Task: estimate the r²SCAN result for olivine-type Mg2GeS4.
Answer: total magnetic moment per atom 0.00 μ_B/atom

Q: What does HISS give for a (010) slab of Fe3Si4 in C2/m (3.6 Å film)?
A: The total magnetic moment per atom is 1.21 μ_B/atom.

Q: What does r²SCAN give for ferrous mercury thiocyanate in I-4?
A: The total magnetic moment per atom is 0.29 μ_B/atom.

Task: estimate the r²SCAN result for RuMn3Ti2 in P6_3/mmc.
Answer: total magnetic moment per atom 0.00 μ_B/atom

Q: What does r²SCAN+U+rVV10 give for CuMg2O3 in P21/c (remark: the magnetic order is undecided)?
A: The total magnetic moment per atom is 0.17 μ_B/atom.

Q: What does PBEsol+SOC give for MnPtSe4 in P-1?
A: The total magnetic moment per atom is 0.00 μ_B/atom.

Q: What does r²SCAN give for Ta4SiC2 in P63/mmc?
A: The total magnetic moment per atom is 0.00 μ_B/atom.

Q: What does r²SCAN+rVV10 give for CrTiN2 in C2/m?
A: The total magnetic moment per atom is 0.51 μ_B/atom.

Task: estimate the r²SCAN result for MnFeCoSi in P42/mmc.
Answer: total magnetic moment per atom 1.00 μ_B/atom
Experiment gives MnFeCoSi (quaternary Heusler, Y-type (LiMgPdSn), F-43m) a saturation moment per atom of 0.925 μB.

Task: estimate the r²SCAN result for Pu3BaK2O12 in P-1.
Answer: total magnetic moment per atom 0.11 μ_B/atom

Task: estimate the r²SCAN+U+rVV10 result for Cu3ZnO6H6Cl2 in P-3m1.
Answer: total magnetic moment per atom 0.17 μ_B/atom

Q: What does r²SCAN give for Zr3MgN in Cmcm?
A: The total magnetic moment per atom is 0.00 μ_B/atom.

Task: estimate the r²SCAN result for MnPdPtIn in I-4m2.
Answer: total magnetic moment per atom 0.00 μ_B/atom

Task: estimate the r²SCAN+rVV10 result for TeSeO4 in Cc.
Answer: total magnetic moment per atom 0.00 μ_B/atom

Q: What does OFR2 give for Fe3VZr2 in R-3m (at 16 GPa)?
A: The total magnetic moment per atom is 0.27 μ_B/atom.

Task: estimate the r²SCAN result for K2HgSnTe4 in I-42m.
Answer: total magnetic moment per atom 0.00 μ_B/atom